Computed values

[DFT-HSE06] a-Al3NO3, Ge-for-Al substitution (Ge_Al), averaged over sites (remark: this method failed its lab check in oxides; a learned potential made the glass): effective electron–electron correlation energy U (charge state 0) = -1.04 eV
[rVV10] tetragonal Ba2MnO2Cl2 (I4/mmm) (remark: not the ground state): lowest zone-center optical phonon frequency (negative if imaginary) = 70.30 cm-1
[DFT-r2SCAN] β-MoB2: average vibrational frequency of the molybdenum atoms = 232 cm-1, average vibrational frequency of the boron atoms = 625 cm-1
[r2SCAN and HSE06] orthorhombic BaCr2S4 (barium chromium sulfide) (Pmmn): highest polar LO phonon frequency = 374 cm-1
[DFT-HSE06] hexagonal BeHfSi (beryllium hafnium silicide) (P6_3/mmc): calculated E_gap (HOMO-LUMO) = 0.000 eV
[DFT-HSE06] rhombohedral Li2WO4 (lithium tungsten oxide) (R-3): unit cell dimension a = 14.406 Å; vs measured: a = 14.361, c = 9.602 Å (diffraction)
[DFT (LDA)] tetragonal Ba2Bi intermetallic (I4/mmm): near-Fermi-level density of states (DOS, window half-width ≈ 0.4 eV) = 0.699 states/eV per atom
[DFT-r2SCAN] tetragonal CoGa3 intermetallic (P4_2/mnm): crystal density = 7.28 g/cm³, crystal binding energy relative to isolated atoms = 3.50 eV per atom, D(EF) = 0.197 per eV per atom
[DFT-HSE06] cubic ZnCdGa4O8 (zinc cadmium gallium oxide) (F-43m) (remark: doubtful: it includes the strain energy of another functional's geometry): enthalpy of mixing ΔH_mix from the Fd-3m end members ZnGa2O4 and CdGa2O4 = 13.93 meV atom⁻¹
[DFT-r2SCAN] tetragonal Mn2RuRh9 intermetallic (P4/mmm): NN Rh–Rh separation = 2.66 Å, nearest-neighbour Ru–Rh distance = 2.66 Å, nearest-neighbour Mn–Rh distance = 2.68 Å
[r2SCAN shifted to the HSE06 gap] tetragonal Fr3Mg2H7 (francium magnesium hydride) (I4/mmm): refractive index for 589 nm light polarised normal to the c axis = 2.00, RI at 589 nm (along c) = 1.98
[DFT-r2SCAN] monoclinic GaPO4 (P2_1): valence-band separation Ev1 − Ev2 = 0.07 eV
[DFT-r2SCAN] monoclinic MgZr4Se8 (magnesium zirconium selenide) (C2/m): Drude plasma frequency = 2.94 eV, root-mean-square Fermi velocity = 4.64 ×10⁵ m/s, resistivity–mean free path product (ρλ) = 27.3 ×10⁻¹⁶ Ω m², ωp,min = 0.84 eV, maximum plasma frequency = 3.61 eV, resistivity–mean free path product along the best axis = 18.0 ×10⁻¹⁶ Ω m²
[r2SCAN+rVV10] orthorhombic La4GaSbN (Cmcm): CIELAB lightness L* = 70, a* value = 0.00, CIE b* = 4, chroma C* = 4
[DFT-HSE06] La2BiSbTe2 (P-4m2): calculated bandgap energy = 0.00 eV
[DFT-r2SCAN] tetragonal RbAs4F13 (I-4): E above hull = 0.0 meV atom⁻¹, crystal binding energy relative to isolated atoms = 3.71 eV per atom, crystal density = 3.62 g/cm³